Computed values

| formula | symmetry | case | theory | remark | result | measured |
|---|---|---|---|---|---|---|
| Ga2TeSe | R3m | - | LDA | - | formation enthalpy -0.42 eV per atom | - |
| LiY2Zn2 | P4/mbm | - | r²SCAN | - | photon-energy span of the optically clear window above the lowest-lying plasmon mode 0.00 eV; spectral width of the hyperbolic region 0.00 eV; CIE 1976 a,b chroma 7; CIE 1976 lightness (L*) 78; CIELAB red–green component -2; color coordinate b* -6 | - |
| zinc-blende AlN | - | +1.5% uniaxial strain along [111], other dimensions held | PBE+D4 | - | static dielectric constant 8.5 | AlN (F-43m): static permittivity = 8.07 (film, from the ellipsometric dielectric function) |
| BaPt2Cd4 | P42/mnm | - | PBE | - | mass density 9.92 g/cc; formation energy ΔEcp relative to the most competing phases -34 meV/atom; cohesion energy 2.75 eV per atom; electronic DOS g(EF) 0.38 per eV per atom | - |
| Cu | - | at 1.5 GPa | PBEsol | - | elastic stiffness coefficient c44 95.06 GPa; VRH Poisson's ratio 0.343; longitudinal wave velocity of the polycrystalline aggregate 5.193 km s⁻¹; polycrystalline shear wave velocity 2.541 km s⁻¹; ΘD (elastic) 379.2 K | Cu (Fm-3m) at ambient pressure: Poisson's ratio = 0.33 (polycrystal, cast), transverse speed of sound = 2.26 km/s (293 K, isotropic solid), Debye temperature = 343 K (compiled low-temperature limit); Cu (cubic, Fm-3m) at ambient pressure: C44 = 75 GPa (single crystal, 298 K); Cu (fcc, Fm-3m) at ambient pressure: longitudinal speed of sound = 4759 m/s (bulk waves) |
| Sr2AsCl | P2_1/c | - | r²SCAN | - | mass density 3.89 g/cc; cohesion energy 3.85 eV per atom | - |
| Li4BO2I3 | C2 | - | PBE | - | V/N 25.2 A^3/atom | - |
| Ti2Ta3Al2C3 | R-3m | - | r²SCAN | - | shear modulus μ 148 GPa; Young's modulus of elasticity 354 GPa | - |
| (001) LiZn surface | Fd-3m | 4.5 Å film | LDA | - | mean nearest-neighbor separation 2.619 angstrom; slab thickness between the outermost nuclei 3.784 angstrom; min. internuclear distance 2.514 angstrom | - |
| fluorite-type LuH2 | Fm-3m | +1.5% biaxial strain in the (001) plane | r²SCAN | - | electronic density of states near the Fermi level (within about 0.2 eV) 0.184 states/eV per atom; ⟨vF⟩ 7.632 10⁵ m/s; intraband plasma frequency ωp (isotropic average) 5.220 eV; intraband plasma energy for polarisation parallel to the basal plane 5.239 eV; ωp ∥ c 5.181 eV; mean ρ0 × λ over crystal directions 14.08 10⁻¹⁶ Ω m² | - |
| UReB3 | P6_3/mmc | - | r²SCAN | the magnetic order is undecided | maximum magnetic moment on an individual atom 0.51 μB; Js 0.00 T; magnitude of the spin polarization at the Fermi level 0.0 %; lowest energy among non-FM spin configurations, referenced to FM 0.0 meV per magnetic atom | - |
| wurtzite LiF | P6_3mc | +1% biaxial strain in the (11-20) plane | PBEsol | - | static dielectric constant 4.4 | unstrained LiF (Fm-3m): static permittivity = 9.04 (at lowest measured infrared frequency, infrared optical spectra) |
| Ba2Ti2O5 | P4/mmm | - | r²SCAN | - | maximum magnetic moment on an individual atom 0.32 μB; Js 0.00 T; magnitude of the spin polarization at the Fermi level 0.0 %; lowest energy among non-FM spin configurations, referenced to FM -12 meV per magnetic atom | - |
| ordered BaAl2Ge0.5Si1.5 | P4mm | - | r²SCAN | - | magnetization M 0.00 μ_B/atom | - |
| TaSiC2 | P3m1 | P3m1 order with 12% unlike pairs | PBE | - | electronic density of states near the Fermi level (within about 0.4 eV) 0.237 states/eV per atom; energy per atom referenced to the P3m1-ordered phase with 25% unlike pairs -46.49 meV/atom | - |
| Li3Sb | Fm-3m | +3.6% shear strain between [001] and [110] | GW (G0W0@LDA) | - | theoretical VBM–CBM gap 1.21 eV | unstrained Li3Sb (β, Fm-3m): band gap = 1.25 eV |
| AlNbC2 | R-3m | - | r²SCAN | - | ρ(300 K) 40.4 μΩ·cm | - |
| Ti3Os | Pm-3n | - | PBE | - | mass density 8.77 g/cc; formation energy ΔEcp relative to the most competing phases 49 meV/atom; cohesion energy 6.37 eV per atom; electronic DOS g(EF) 1.18 per eV per atom | - |
| KPt2Si2 | P4/nmm | wavelength: 633, thickness: 10 | r2SCAN, for the best-conducting or the mean polarisation | above a zero of ε1 at 4.51 eV that is too damped to count | first plasmon energy Ep (best-conducting or mean polarisation) 16.53 eV | - |
| ordered AlSb0.75As0.25 | P-43m | - | revPBE+D3(BJ) | - | harmonic mean of the directional hole effective masses 0.189 mₑ | - |
| CaMg2Cl6 | P-31m | - | LDA | - | absorption length at 30.4 nm (TDDFT) 74.2 nm; absorption length at 58.4 nm (TDDFT) 14.2 nm; R(30.4 nm) from TDDFT 0.40 %; R(58.4 nm) from TDDFT 6.6 %; α⁻¹(30.4 nm)/α⁻¹(58.4 nm) 5.2 | - |
| SrPt5 | P6/mmm | - | r²SCAN | - | mass density 15.75 g/cc; formation energy ΔEcp relative to the most competing phases -47 meV/atom; cohesion energy 5.63 eV per atom; electronic DOS g(EF) 0.50 per eV per atom | density = 16.14 g/cm³ (Cu5Ca type) |
| TaMo3 | P4/mmm | - | r²SCAN | - | formation enthalpy -0.13 eV per atom | - |
| Ta4NiB | P4/mcc | - | r²SCAN | - | mass density 15.16 g/cc; formation energy ΔEcp relative to the most competing phases 30 meV/atom; cohesion energy 7.52 eV per atom; electronic DOS g(EF) 0.45 per eV per atom | - |